Computed values

Task: estimate the a fit to the RPA's screening (on r²SCAN's bands) result for ordered Mg0.5Cd0.5Te0.25Se0.75 [C2].
Answer: screening parameter 1.15 Å⁻¹

Q: What does r²SCAN give for Fe5Pt6Zn [C2/m]?
A: The density of states at the Fermi energy is 0.41 per eV per atom.

Q: What does HSEsol give for A15 Zr3Au [Pm-3n]?
A: The lattice parameter a is 5.455 Å.
Experiment gives it a = 5.486 Å (diffraction).

Q: What does r²SCAN shifted to the HSE06 gap give for Na4Sn4(C2O4)3F6 [P-1]?
A: The threshold energy for direct absorption of 1 per micrometer is 3.50 eV, the theoretical excess of the optical onset over the energy gap is 0.15 eV, the optical absorption coefficient for vertical transitions at a wavelength of 589 nm is 0.00 per μm and the photovoltaic efficiency limit of a 0.5 μm film from direct optical transitions is 1.3 %.